Calculated properties

NbTa2S6 [C2/m]; r²SCAN+rVV10; energy above hull (E_hull): 20 meV/atom; cohesive energy: 5.85 eV atom⁻¹; electronic density of states at the Fermi level N(EF): 0.39 per eV per atom; unrenormalised electronic heat capacity coefficient: 8.19 mJ/(mol K²); density ρ: 5.96 g/cm3; formation energy E_f calculated with spin–orbit coupling (SOC): -1.191 eV atom⁻¹
VSc3N4 [Cmmm]; PBEsol+DMFT; electronic heat capacity coefficient: 25.440 mJ/(mol K²)
μ-phase Ni6Ta7; PBEsol+DMFT; electronic heat capacity coefficient: 34.09 mJ/(mol K²)
MnLi2F5 [C2/c]; r²SCAN+U; vibrational entropy at 50 K: 9.6 J/(mol K); vibrational entropy at 100 K: 40.0 J/(mol K); vibrational entropy at 200 K: 111.2 J/(mol K); vibrational entropy at 298 K: 171.2 J/(mol K); vibrational entropy at 600 K: 296.0 J/(mol K); vibrational entropy at 1000 K: 394.4 J/(mol K)
SnAu3Ca [P4/nmm]; r²SCAN; energy above hull (E_hull): 80 meV/atom; cohesive energy: 3.58 eV atom⁻¹; electronic density of states at the Fermi level N(EF): 0.43 per eV per atom; unrenormalised electronic heat capacity coefficient: 5.00 mJ/(mol K²); density ρ: 10.91 g/cm3; formation energy E_f calculated with spin–orbit coupling (SOC): -0.456 eV atom⁻¹
CuMg2InTe4 [I-42m], element: Cu; r²SCAN+rVV10, harmonic; upper-to-lower edge frequency ratio of the lowest phonon band gap (r2SCAN, 1 if no gap): 1.09; r2SCAN zero-point vibrational energy: 25.8 meV/atom; S_vib(298 K, r2SCAN): 325.6 J/(mol K); average vibrational frequency of Cu (r2SCAN): 115 cm^-1; r²SCAN average force constant of copper: 57 N/m; 1D u_rms(Cu) at 0 K (r2SCAN): 0.0553 angstrom
Co2Zr5 [C2/c]; r²SCAN; energy above hull (E_hull): 54 meV/atom; cohesive energy: 5.54 eV atom⁻¹; electronic density of states at the Fermi level N(EF): 0.78 per eV per atom; unrenormalised electronic heat capacity coefficient: 12.88 mJ/(mol K²); density ρ: 6.90 g/cm3
Ni3PtSi2 [P-6m2]; PBEsol+DMFT; electronic heat capacity coefficient: 9.444 mJ/(mol K²)
Al2Ga2N3P [Cmm2]; PET-OMAD-S (machine-learned potential); lowest Γ-point phonon frequency excluding acoustic modes (imaginary reported as negative): 142.8 cm^-1; direction-averaged CLTE at 300 K: 4.538 10⁻⁶/K; mean Gruneisen parameter ⟨γ⟩ (300 K): 0.850; Cp(300 K): 148.32 J/(mol K); entropy at 298.15 K: 135.76 J/(mol K)
SmB2C2 [P4/mbm]; r²SCAN; energy above hull (E_hull): 0.0 meV/atom; electronic density of states at the Fermi level N(EF): 0.18 per eV per atom; unrenormalised electronic heat capacity coefficient: 2.15 mJ/(mol K²); density ρ: 6.08 g/cm3
CsHoZnSe3 [Cmcm]; r²SCAN+rVV10; vibrational entropy at 50 K: 43.2 J/(mol K); vibrational entropy at 100 K: 106.8 J/(mol K); vibrational entropy at 200 K: 196.2 J/(mol K); vibrational entropy at 298 K: 253.2 J/(mol K); vibrational entropy at 600 K: 355.8 J/(mol K); vibrational entropy at 1000 K: 432.0 J/(mol K)
Ag5Ga4 [Immm]; r²SCAN; energy above hull (E_hull): 59 meV/atom; cohesive energy: 2.81 eV atom⁻¹; electronic density of states at the Fermi level N(EF): 0.30 per eV per atom; unrenormalised electronic heat capacity coefficient: 6.48 mJ/(mol K²); density ρ: 8.87 g/cm3
TaNb6In [Pm-3]; r²SCAN; energy above hull (E_hull): 0.0 meV/atom; cohesive energy: 6.18 eV atom⁻¹; electronic density of states at the Fermi level N(EF): 0.73 per eV per atom; unrenormalised electronic heat capacity coefficient: 13.68 mJ/(mol K²); density ρ: 9.57 g/cm3; formation energy E_f calculated with spin–orbit coupling (SOC): -0.068 eV atom⁻¹
1T-cobalt ditelluride; r²SCAN; superconducting gap Δ: 0.11 meV; London penetration length: 55 nm; ξ: 780 nm; electronic specific heat coefficient γ including electron-phonon enhancement: 4.8 mJ/(K² mol of formula units); spin-summed density of states at the Fermi energy: 0.45 per eV per atom; free-carrier plasma frequency: 4.4 eV [experiment: CoTe2 (Pnnm): Sommerfeld coefficient = 12.45 mJ/(mol K²) (below 7 K, from the heat capacity, on a single crystal)]
AlRuCoHf [F-43m]; r²SCAN; energy above hull (E_hull): 25 meV/atom; cohesive energy: 5.92 eV atom⁻¹; electronic density of states at the Fermi level N(EF): 0.02 per eV per atom; unrenormalised electronic heat capacity coefficient: 0.20 mJ/(mol K²); density ρ: 10.63 g/cm3; formation energy E_f calculated with spin–orbit coupling (SOC): -0.682 eV atom⁻¹
GaFe4V [C2/m]; r²SCAN; energy above hull (E_hull): 46 meV/atom; cohesive energy: 4.46 eV atom⁻¹; electronic density of states at the Fermi level N(EF): 0.59 per eV per atom; unrenormalised electronic heat capacity coefficient: 8.40 mJ/(mol K²); density ρ: 7.75 g/cm3